DFT results

compound & space group & system & functional & result & experimental value \\
\hline
monoclinic NiCo$_{2}$Se$_{4}$ & No. 12 & - & r²SCAN & calculated VBM–CBM gap 0.00 eV & - \\
Rb$_{3}$FeO$_{5}$ & No. 140 & - & r²SCAN & calculated VBM–CBM gap 1.56 eV & - \\
NaPt$_{3}$O$_{4}$ & No. 223 & - & GGA-PBE & volume 11.9 A^3/atom & volume 11.51 Å³/atom (diffraction) \\
Ba3ZnCd2 & P-3m1 & - & GGA-PBEsol & volume 34.5 A^3/atom & - \\
khatyrkite (Al$_{2}$Cu) & - & - & GGA-PBEsol & incompressibility 109 GPa & bulk modulus 117 GPa (powder, equation of state fit) \\
MgZnO$_{2}$ & No. 115 & 1/1 superlattice & GGA-PBEsol & volume 11.9 A^3/atom & - \\
CsNaSe$_{3}$ & No. 36 & ISPIN = 1 & r²SCAN+rVV10 & crystal density 4.20 g/cm³; atomisation energy per atom 2.89 eV/atom & - \\
LiB$_{3}$O$_{5}$ & No. 122 & - & r²SCAN+rVV10 & crystal density 1.73 g/cm³; signed distance to the hull of all other phases (positive above) 27 meV atom⁻¹; atomisation energy per atom 6.46 eV/atom & LiB3O5 (Pna21): density 2.474 g/cm³ (single crystal) \\